Task: estimate the r2SCAN + SOC result for holes in Ba3TiS5 (I4/mcm).
Answer: peak thermoelectric power factor per relaxation time at 300 K for a thermopower magnitude of 100 μV/K or more 9.5 ×10¹⁰ W/(m K² s)

Q: What does r2SCAN+D3(BJ) give for a 2D sheet of Mo2W3S5Se5 (Cm, no. 8) (2 layers) (remark: doubtful)?
A: The CBM depth below vacuum is 3.89 eV.

As measured, WO3 (P21/c) has a formation enthalpy of -842.9 kJ/mol.
Task: estimate the DFT (r2SCAN) result for WO3 (P4/nmm, no. 129).
Answer: heat of formation -2.30 eV/atom

Q: What does DFT (r2SCAN) give for NbTi3C4 (Cmmm, no. 65)?
A: The Ti-3d N(EF) per eV per Ti atom is 0.29, the Nb-4d N(EF) per eV per Nb atom is 0.31 and the C-2p N(EF) per eV per C atom is 0.14.

Task: estimate the r2SCAN shifted to the HSE06 gap result for MoK3N3 (Cmcm, no. 63).
Answer: static index of refraction (electronic only) 2.22, ε∞ 4.92, refractive index at 589 nm 2.57, long-wavelength refractive-index anisotropy 0.134, optical anisotropy Δn (589 nm) 0.640 and E_onset (direct absorption, α = 1/μm) 2.20 eV

Task: estimate the DFT (r2SCAN) result for Mn4Ta5Ti (P4/mmm, no. 123).
Answer: unscreened free-carrier plasma energy ħω_p 4.06 eV, minimum Drude plasma frequency over polarization directions 2.91 eV, lowest plasmon excitation energy 21.15 eV, solar absorptance of an opaque sample 42 %, fraction of daylight transmitted by a 10-nm-thick film 14 % and width of the photon-energy range with hyperbolic dispersion 0.00 eV

Task: estimate the hybrid DFT (HSE06) result for SnCrInF6 (P3m1, no. 156).
Answer: computed lowest direct bandgap 3.50 eV and computed SOC-corrected band gap 3.48 eV

Task: estimate the r2SCAN+rVV10 with HSE06 band edges result for Se on Mo's site in Mo2SeS3 (P3m1) (site 1b at 1/3 2/3 0.49, in the growth that favours it most).
Answer: energy of formation for net charge +2 with the electron chemical potential at the VBM 4.39 eV, energy of formation for net charge +1 with the electron chemical potential at the VBM 3.77 eV, energy of formation for net charge 0 with the electron chemical potential at the VBM 3.88 eV, energy of formation for net charge -1 with the electron chemical potential at the VBM 4.65 eV and energy of formation for net charge -2 with the electron chemical potential at the VBM 5.95 eV

Q: What does DFT (r2SCAN) give for PuY2LaS4 (P2/m, no. 10)?
A: The ⟨q_Bader⟩(La) is 1.51 e, the ⟨q_Bader⟩(Y) is 1.80 e, the ⟨q_Bader⟩(Pu) is 1.36 e and the ⟨q_Bader⟩(S) is -1.62 e.

Q: What does DFT (r2SCAN) give for AgSc8Te3 (Pm, no. 6)?
A: The total spin magnetic moment with spin-orbit coupling is 0.06 μB per formula unit.

Task: estimate the DFT (r2SCAN) result for CrTiP (P-62m, no. 189).
Answer: stiffness matrix element C11 387 GPa, stiffness matrix element C12 143 GPa, stiffness matrix element C13 123 GPa, stiffness matrix element C33 330 GPa and stiffness matrix element C44 155 GPa

Q: What does r2SCAN + SOC give for hole-type charge carriers in BiSbTe2S (R3m, no. 160) (remark: The undoped crystal's own electrons and holes change the coefficient by 10 μV/K or more up to 10¹⁸ per cm³ at 300 K, up to 10¹⁹ at 600 K and up to 10²⁰ at 900 K, and the second set's often at heavier doping and lower temperature too. Those values hang on the gap, and on giving electrons and holes the same relaxation time. r2SCAN usually makes a gap too narrow. HSE06 gives these bands a gap of 0.05 eV)?
A: The Seebeck coefficient α for a doping density of 1e+19/cm³ at 600 K is 246 μV/K, the Seebeck coefficient α for a doping density of 1e+20/cm³ at 600 K is 212 μV/K and the Seebeck coefficient α for a doping density of 1e+21/cm³ at 600 K is 94 μV/K.